Simulation summary

CdAg$_2$Cl$_5$ (Cmcm); r²SCAN+rVV10; V/N: 25.8 Å^3/atom
Zn$_2$SiS$_4$ (Pnma); HSE06+D3; V/N: 20.6 Å^3/atom
HfBiS$_3$ (Pnma); r²SCAN+rVV10; V/N: 27.7 Å^3/atom
Nb$_2$HfO$_5$ (P2$_1$/c); r²SCAN; V/N: 11.2 Å^3/atom
AuZrSb (Pnma); PBEsol; V/N: 20.9 Å^3/atom
Be$_{13}$Tb (Fm$\bar{3}$c); r²SCAN; V/N: 9.5 Å^3/atom
La5As4S (Immm); r²SCAN+rVV10; V/N: 28.6 Å^3/atom
InPt$_5$ (P$\bar{6}$2m); r²SCAN+SOC; V/N: 16.0 Å^3/atom
Li$_{12}$Na$_2$KCsSi$_4$O$_{16}$ (I4/m); r²SCAN; V/N: 10.7 Å^3/atom
SnGe (P$\bar{3}$m1), 4 GPa; WC; V/N: 26.7 Å^3/atom
CsAsF$_6$ (R$\bar{3}$); r²SCAN; V/N: 17.0 Å^3/atom
NiAs-type AlAs (P63/mmc); PET-OMAD-S (machine-learned potential); V/N: 18.0 Å^3/atom; vs experimental value: AlAs (F-43m): volume = 22.67 Å³/atom (diffraction)
CaRhGe2 (Cmcm); r²SCAN; V/N: 19.8 Å^3/atom
Au$_2$V (Cmcm); MACE-MPA-0 (machine-learned potential); V/N: 16.7 Å^3/atom; vs experimental value: volume = 15.93 Å³/atom (diffraction)
Nb$_2$Hf$_2$C$_3$ (C2/m); r²SCAN; V/N: 13.4 Å^3/atom
Sn2Pb2SSeTe2 (R-3m), 4 + 4 superlattice; PBEsol; V/N: 28.9 Å^3/atom